With r²SCAN shifted to the HSE06 gap, we obtain for monoclinic Mg2CuK3Cl9 in #12 a theoretical absorption onset relative to the band gap of 0.66 eV, an E_onset (direct absorption, α = 10/μm) of 3.09 eV, an α_dir(589 nm) of 0.00 per μm and an ideal PCE at 0.5 μm absorber thickness (direct transitions only) of 5.6 %. With r2SCAN meta-GGA, we obtain for hexagonal Nb3FeS6 in #182 a volume of 17.9 Å³ per atom. In experiments on it, the volume is 17.53 Å³/atom (diffraction).